ZnCO3 (smithsonite, R-3c, hexagonal axes, 30 atoms per cell) by measurement -> unit cell volume 282.1 Å³
GdVO3 (Pnma, 20 atoms per cell, 295 K) by measurement -> unit cell volume 227.7 Å³
CaF2 (Fm-3m, Z = 4) by measurement -> unit cell volume 162 Å³
PbGd3C (cubic antiperovskite, Pm-3m, Z = 1) by measurement -> unit cell volume 121.1 Å³
Eu2PBr (R-3m, hexagonal axes, Z = 3) by measurement -> unit cell volume 364.7 Å³
K3Li2Nb5O15 (P4bm, 50 atoms per cell, K2O:Li2O:Nb2O5 = 31:26:43 mol%) by measurement -> unit cell volume 639.8 Å³
CuRh2S4 (spinel, Fd-3m, 56 atoms per cell) by measurement -> unit cell volume 918.3 Å³
CuB2O4 (tetragonal, I-42d, 84 atoms per cell) by measurement -> unit cell volume 747.2 Å³
K2PuCl6 (C2/m, 18 atoms per cell, diffraction) by measurement -> unit cell volume 560.6 Å³
UCl2O (Pbam, Z = 12, diffraction) by measurement -> unit cell volume 1085 Å³
Fe2O3 (rhombohedral, R-3c, hexagonal axes, 30 atoms per cell) by measurement -> unit cell volume 301.6 Å³
C6H2ICl3 (P21/c, Z = 4, 90 K, diffraction) by measurement -> unit cell volume 825.8 Å³
LiBO2 (P21/c, 16 atoms per cell, diffraction) by measurement -> unit cell volume 148.2 Å³
Mg2Ge (CaF2 type, Fm-3m, Z = 4, X-ray powder diffraction) by measurement -> unit cell volume 257.4 Å³
Fe4N (γ', Pm-3m, Z = 1, 293 K) by measurement -> unit cell volume 54.74 Å³
Ti3AlC2 (P63/mmc, Z = 2, powder XRD) by measurement -> unit cell volume 150.6 Å³
SrP2H4O6 (P-1, 26 atoms per cell, diffraction) by measurement -> unit cell volume 304.9 Å³
FeCr2O4 (spinel, Fd-3m, 56 atoms per cell) by measurement -> unit cell volume 591.2 Å³
PaAs2 (P4/nmm, 6 atoms per cell, diffraction) by measurement -> unit cell volume 128 Å³
GdAs (Fm-3m, Z = 4) by measurement -> unit cell volume 201.2 Å³
WO3 (Pm-3m, Z = 1, powder) by measurement -> unit cell volume 53.66 Å³
H5C2N2O (P21/c, 40 atoms per cell, 173 K, diffraction) by measurement -> unit cell volume 326.5 Å³
TbCoSi2 (Cmcm, Z = 4, diffraction) by measurement -> unit cell volume 261.3 Å³
Tl2MgF4 (K2NiF4 type, I4/mmm, 14 atoms per cell) by measurement -> unit cell volume 228.3 Å³
K3ErSi2O7 (P63/mcm, 78 atoms per cell, diffraction) by measurement -> unit cell volume 1194 Å³
Tm(OH)3 (hexagonal, P63/m, Z = 2) by measurement -> unit cell volume 116.6 Å³
C8H4Cu3IN8 (C2/m, Z = 4, 100 K, diffraction) by measurement -> unit cell volume 1135 Å³
BiOF (PbFCl type, P4/nmm, Z = 2) by measurement -> unit cell volume 87.43 Å³
CuAl2O4 (partly inverse spinel, Fd-3m, Z = 8, inversion parameter 0.20) by measurement -> unit cell volume 528.7 Å³
GaCl3 (C2/m, Z = 4, diffraction) by measurement -> unit cell volume 469 Å³
RbAuO2 (Cmcm, 16 atoms per cell, diffraction) by measurement -> unit cell volume 334.3 Å³
BaEr2ZnO5 (Pnma, Z = 4, diffraction) by measurement -> unit cell volume 493.9 Å³